Simulation summary

Ti4MnIn3 in #123 | r²SCAN | magnetization M: 0.00 μB/atom
Sc18GeTe28 in #146 | r²SCAN+rVV10 | magnetization M: 0.00 μB/atom
Gd6OsO12 in #148 | r²SCAN | magnetization M: 0.84 μB/atom
Cu4VO4 in #119 | r²SCAN+U | magnetization M: 0.00 μB/atom
CoPtF6 in #148, biaxial ε∥ = +1.6%, (10-10) plane | TASK | magnetization M: 0.38 μB/atom
ilmenite NiTiO3 in R-3, at 8 GPa | HSE | magnetization M: 0.40 μB/atom [expt.: NiTiO3 (R-3) at ambient pressure: saturation moment per atom 0.446 μB (in a saturating field, 1.5 K, pulsed-field magnetisation)]
KHgPdF6 in #5 | r²SCAN | magnetization M: 0.11 μB/atom
MnFe3Ga4 in #123 | GGA-PBEsol | magnetization M: 0.46 μB/atom